Computed values

Compound, Space group, System, Theory, Result, measured
Al2GeS, I-42d, -, PBEsol, lowest zone-center optical phonon frequency (negative if imaginary) 87.60 1/cm; isotropic average of the lattice thermal conductivity tensor at 300 K 14.97 W m-1 K-1; lattice contribution to the thermal conductivity normal to the c axis at 300 K 15.01 W m-1 K-1; κL along the c axis at 300 K 14.88 W m-1 K-1; directionally averaged lattice thermal conductivity at 300 K without isotope scattering 15.51 W m-1 K-1, -
quadruple perovskite Cu3Fe4O12Tm, -, -, r2SCAN+U, dNN(Cu–O) 1.87 Å; dNN(Fe–O) 1.99 Å; dNN(Tm–O) 2.56 Å, -
Ag3Se3Y, R-3, n-type conduction, HSE06 with spin–orbit coupling, thermopower at 600 K for a doping level of 1e+18 cm⁻³ -364 μV K⁻¹; thermopower at 600 K for a doping level of 1e+19 cm⁻³ -180 μV K⁻¹; thermopower at 600 K for a doping level of 1e+20 cm⁻³ -59 μV K⁻¹, -
BaMg2O8P2, R-3, 600 K, r²SCAN, a-axis phonon thermal conductivity κph 3.3 W m-1 K-1; phonon thermal conductivity along b 3.3 W m-1 K-1; κph ∥ c 1.4 W m-1 K-1, -
ErZrSbO5, P2/c, -, r²SCAN, volume 14.4 Å^3/atom, -
ordered Sn0.8Ge0.2Te, R-3m, -, r2SCAN+rVV10, modulus of rigidity (G) 34.7 GPa; modulus of elasticity in tension 83.9 GPa; Poisson's ratio σ 0.21; mass density 6.44 g/cm^3; bulk modulus B 47.8 GPa; AU 2.1, "Sn0.8Ge0.2Te (alloy, Fm-3m): bulk modulus 36.89 GPa (diamond-anvil synchrotron X-ray diffraction at room temperature)"
TaTe3, Cmcm, -, vdW-DF-cx, mass density 9.06 g/cm^3; decomposition energy (negative if stable) -15 meV per atom; Fermi-level density of states 0.44 per eV per atom, -
Au3CaY, Cmcm, -, r²SCAN, interband imaginary permittivity ε″ at 3 eV 5.9; interband imaginary permittivity ε″ at 5 eV 6.1, -